DFT results

r²SCAN run on CrMn6Al5 (space group Cmmm) finished: chromium 3d occupation number per atom = 5.0, barycentre of the filled part of the Cr 3d band referenced to the Fermi energy = -2.57 eV, manganese 3d occupation number per atom = 5.8, barycentre of the filled part of the Mn 3d band referenced to the Fermi energy = -2.40 eV, aluminum 3p occupation number per atom = 2.5, barycentre of the filled part of the Al 3p band referenced to the Fermi energy = -3.60 eV
r²SCAN run on rhombohedral β-CuSCN finished: shear elastic modulus = 16.4 GPa, elastic modulus = 44.6 GPa, lateral contraction ratio ν = 0.36, density ρ = 2.98 g/cc, incompressibility K = 44.9 GPa, A^U = 4.8 [observed: CuSCN (phase not stated): density = 2.85 g/cm³ (288 to 298 K)]
r²SCAN+U run on VO(SeO3) (space group P2_1/c) finished: spin splitting between the valence band edges = 1.05 eV, opposite-spin conduction band edge above the CBM = 0.72 eV
r²SCAN run on CsSr2LaNi8P8 (space group P4/nmm) finished: E_f = -0.84 eV/atom
r²SCAN run on Ca2Hf3O8 (space group R-3m) finished: volume per atom = 14.2 A^3/atom
r²SCAN+rVV10 run on HgSb2 (space group P-3m1), (0001) surface finished: specific surface energy = 0.44 J/m^2
r²SCAN run on Be0.8Si0.2O1.2/ML tungsten disulfide (remark: a learned potential made the glass; this method failed its lab check) finished: mass density of the insulator = 2.326 g/cc, electronic contribution to the insulator's dielectric constant = 2.467
r²SCAN run on Lu2WO6 (space group P2/c) finished: B_0 = 180 GPa
r²SCAN+rVV10 run on C16H13BrO (space group P-1) finished: zz component of the O electric-field-gradient tensor in its principal axis system = -17.2 ×10²¹ V/m², O-site field-gradient asymmetry parameter = 0.14, O quadrupolar coupling magnitude = 10.7 MHz, highest O NQR frequency = 3.19 MHz, zz component of the Br electric-field-gradient tensor in its principal axis system = 72.3 ×10²¹ V/m², Br-site field-gradient asymmetry parameter = 0.12
HSE06 run on monoclinic Ga2O3, complex of a substitutional indium impurity at the gallium site and a substitutional chlorine impurity at the oxygen site (In_Ga–Cl_O) finished: magnetic moment (q = +1) = 0 μ_B
r²SCAN+U run on Ni3Mn2Sb(PO4)6 (space group P1) finished: volume per atom = 11.9 A^3/atom
r²SCAN+U run on MgCoP2O7 (space group P-1) finished: theoretical E_g (direct) = 3.76 eV
r²SCAN+U run on SrPu(PO4)2 (space group C2/m) finished: mean Bader effective charge Q_B of Sr = 1.73 e, mean Bader effective charge Q_B of Pu = 2.67 e, mean Bader effective charge Q_B of P = 3.87 e, mean Bader effective charge Q_B of O = -1.52 e
r²SCAN run on GaAl3P4 (space group P-43m) finished: shear elastic modulus = 52.9 GPa, elastic modulus = 133 GPa, lateral contraction ratio ν = 0.25, density ρ = 2.78 g/cc, incompressibility K = 89.6 GPa, A^U = 0.49
r²SCAN+rVV10 shifted to the HSE06 gap run on Cs3P7 (space group P4_1) finished: static index of refraction (electronic only) = 2.27, high-frequency dielectric constant = 5.14, optical constant n at 589 nm = 2.43, long-wavelength birefringence = 0.014, optical birefringence at 589 nm = 0.013, Abbe coefficient = 9.0
PET-MAD-S 1.6+D3(BJ) (machine-learned potential) run on Se (space group R-3m), under 2 GPa finished: volume per atom = 24.1 A^3/atom [observed: Se (P21/c) at ambient pressure: volume = 30.13 Å³/atom (diffraction)]
r²SCAN run on Ga2O(PO4) (space group P-1) finished: elastic modulus c11 = 247 GPa, elastic modulus c12 = 73.8 GPa, elastic modulus c13 = 90.6 GPa, elastic modulus c22 = 200 GPa, elastic modulus c23 = 60.0 GPa, elastic modulus c33 = 251 GPa
r²SCAN+rVV10 run on C11H13N5NiOS4 (space group P2_1) finished: energy separation between the two highest valence bands = 0.00 eV
r²SCAN+rVV10 run on amorphous germanium-antimony-tellurium-selenium (22 at.% Ge, 18 at.% Sb, 45 at.% Te and 15 at.% Se) (remark: a learned potential made the glass) finished: density ρ = 5.416 g/cc, Young's modulus E = 21.006 GPa, average number of nearest neighbors per atom = 2.710, average bond length = 2.707 Å, formation energy = -0.029 eV/atom
HSE06 run on Na2CaWF8 (space group Pmmm) finished: theoretical E_g (direct) = 3.29 eV
r²SCAN run on hexagonal GeO2, complex of a germanium vacancy defect and a substitutional hafnium impurity at the germanium site (Vac_Ge–Hf_Ge) (remark: the host may rearrange around Hf_Ge–v_Ge(+1)) finished: ε(0/1+) − E_v = -0.41 eV
r²SCAN run on Fe2CN (space group P-42m) finished: site magnetic moment (max.) = 2.62 μ_B, net magnetization = 0.00 T, abs(P(E_F)) = 0.00 %, energy gain of the FM state over the most stable alternative spin configuration = -117 meV per magnetic atom
r²SCAN run on ζ-MnZn13 finished: zz component of the Mn electric-field-gradient tensor in its principal axis system = -4.18 ×10²¹ V/m², Mn-site field-gradient asymmetry parameter = 0.13, Mn quadrupolar coupling magnitude = 33.4 MHz, highest Mn NQR frequency = 9.97 MHz
r²SCAN run on ZrVSb (space group I4/mmm) finished: B_0 = 116 GPa
r²SCAN+rVV10 run on ordered Cd0.5Zn0.5Te (space group P3m1) finished: cadmium 4d occupation number per atom = 10, cadmium 4d band centre (filled states only, valence band top at zero) = -8.46 eV, zinc 3d occupation number per atom = 10, zinc 3d band centre (filled states only, valence band top at zero) = -6.98 eV, tellurium 5s occupation number per atom = 1.9, tellurium 5s band centre (filled states only, valence band top at zero) = -11.09 eV
r²SCAN run on Mg3AgZn (space group Pmmn) finished: real relative permittivity (n² − k²) at 633 nm = -25, Im(ε) at 633 nm = 19
r²SCAN run on Li2EuYF8 (space group I-4) finished: mean Bader effective charge Q_B of Li = 0.92 e, mean Bader effective charge Q_B of Eu = 2.32 e, mean Bader effective charge Q_B of Y = 2.41 e, mean Bader effective charge Q_B of F = -0.82 e
HSE06 + SOC run on RbLi(NH2)2 (space group Pnma), n-type carriers finished: Seebeck coefficient α for a doping density of 1e+18/cm³ at 300 K = -397 uV/K, Seebeck coefficient α for a doping density of 1e+19/cm³ at 300 K = -207 uV/K, Seebeck coefficient α for a doping density of 1e+20/cm³ at 300 K = -67 uV/K
r²SCAN run on Ca8Ta11NbO38 (space group P2), (111)-oriented surface finished: specific surface energy = 1.08 J/m^2
r²SCAN run on Ti3FeCu2Al3 (space group P-62m) finished: imaginary part of the dielectric constant due to interband transitions at 0.5 eV = 41, imaginary part of the dielectric constant due to interband transitions at 0.75 eV = 37, imaginary part of the dielectric constant due to interband transitions at 1 eV = 36, imaginary part of the dielectric constant due to interband transitions at 1.25 eV = 37, imaginary part of the dielectric constant due to interband transitions at 1.5 eV = 39, imaginary part of the dielectric constant due to interband transitions at 2 eV = 23
r²SCAN run on β-CoSn3 finished: mean Bader effective charge Q_B of Co = -0.37 e, mean Bader effective charge Q_B of Sn = 0.12 e
r²SCAN run on RbIrSbO6 (space group P312) finished: theoretical band-gap energy = 0.54 eV